Calculated properties

According to r2SCAN, Al3NP2 in P3m1, trigonal (+0.8% biaxial strain in the (11-20) plane) has a calculated E_gap of 0.45 eV.

According to r2SCAN+rVV10, Ga2SO2(SO4)2F2 in C2, monoclinic has a calculated E_gap of 3.78 eV.

Measurements on GaAl3O6 (alloy, R-3c) find a band gap of 7.88 eV (film, XPS energy-loss onset). At the PBE level, GaAl3O6 in Cm, monoclinic (+2% uniaxial strain along [100], other dimensions held) shows a calculated E_gap of 3.50 eV.

At the PBEsol level, Ag2BrCl in P4/mmm, tetragonal shows a calculated E_gap of 0.40 eV.

In experiments on unstrained BN (hexagonal, P63/mmc), the band gap is 6.0 eV (direct). According to HSE06@PBE, h-boron nitride (-1% uniaxial strain along [1-100]) has a calculated E_gap of 4.83 eV.

At the HSE06@PBE level, Al4P3As in P-4m2, tetragonal (on the lattice of Ga4P3As) shows a calculated E_gap of 2.05 eV.

When unstrained Pd (Fm-3m) is measured, the band gap is 0 eV (a metal, no gap). At the AM05 level, palladium (+2.25% shear strain between [110] and [001]) shows a calculated E_gap of 0.00 eV.

According to GW (G₀W₀@r2SCAN), NaZnInTe3 in Cc, monoclinic (start: r²SCAN) has a calculated E_gap of 2.38 eV.